DFT results

Crystal & Symmetry & Case & Method & Result & experiment \\
\hline
V₂HfB₆ & R3̄m & - & WC & computed energy band gap 0.0 eV & - \\
AgKC₂ & P4/mmm & - & self-consistent phonons (a learned potential corrected by r2SCAN, on DFT's structure as the potential relaxed it when warm) & vibrational free energy at 300 K from SCPH with an r2SCAN-corrected potential 13.1 meV/atom; SCPH volume V at T = 300 K with an interatomic potential corrected to the r2SCAN level 24.44 Å^3/atom; SCPH anharmonicity score at 300 K for the structure relaxed by an r2SCAN-corrected machine-learned interatomic potential 0.31 & - \\
Nb₂UO₇ & Cmcm & - & r²SCAN & formation energy -3.1 eV/atom & - \\
Ga₄As₃P & P4̄3m & - & GGA-PBEsol & conduction-band effective mass 0.05 m₀ & GaP0.25As0.75 (alloy, F-43m): electron mass 0.15 m_e (5.7e+18 carriers per cm³, 300 K, n-type, reflectivity and Faraday rotation) \\
CsCuHgSe2 & I-4m2 & - & HSE06 & computed energy band gap 1.4 eV & - \\
ZnPd₃Ni & P4/nmm & double counting: following, kelvin: 600 & PBEsol+DMFT at 600 K & percentage of magnetic-ion-derived states at the poorer edge of the DMFT gap Eg, reported as 0 if Eg is zero or set by a wide band 0.0 % & - \\
AgZr₂ & I4/mmm & (001)-plane biaxial strain: +1.5% & GGA-PBEsol & lattice strain Δd/d0 of the (001) planes -2.179 % & - \\
defect chalcopyrite Ga₂CdSe₄ & - & - & GGA-PBEsol & conduction-band effective mass 0.13 m₀ & electron mass 0.14 m_e (single crystal, 13 K, analysis of measured exciton spectra) \\
Fe₂Sr₇O₁₀ & P3̄m1 & - & the learned potential PET-OMATPES, at its own relaxed structure and not DFT's & mean atomic volume of the MLFF-optimized structure 15.90 Å^3/atom; formation energy ΔEf with structures relaxed and evaluated by a machine-learned interatomic potential -2.583 eV/atom; machine-learned force field energy above the hull of competing phases at MLFF-optimised geometries 93 meV/atom & - \\
NbNaO₃ & R3c & - & evGW0 from r2SCAN & minimum vertical QP gap in eigenvalue-only self-consistent GW with fixed W (evGW0) 4.88 eV & NbNaO3 (Pbcm): smallest direct gap 4.45 eV (295 K, spectroscopic ellipsometry) \\
Sb₂S₃ & P2₁/m & - & r2SCAN+rVV10 & lowest optical phonon frequency ω_opt(Γ) 47 1/cm; maximum phonon frequency ω_max at Γ (with NAC) 349 1/cm; average polar-mode frequency ⟨ω⟩ 55 1/cm & - \\
InNaO₂ & R3̄m & - & optB88-vdW & conduction-band effective mass 0.26 m₀ & - \\
antiperovskite Sr₃NSb & - & (111)-plane biaxial strain: +2.4% & PW91 & computed direct gap Eg,dir 0.237 eV & unstrained Sr3NSb (Pm-3m): band gap 1.15 eV (powder, diffuse reflectance) \\
Rb3NaGe4 & Cmcm & - & HSE06 & computed minimum vertical gap between the valence and conduction bands 1.87 eV & - \\
Mo₂TaN₃ & P6̄2m & - & r²SCAN & bulk resistivity at room temperature 28 μΩ cm & - \\
La4O5S & P-3m1 & - & r²SCAN & mass per unit volume 6.14 g cm⁻³; decomposition energy (negative if stable) 5 meV/atom; cohesive energy (E_coh) 6.85 eV/atom & - \\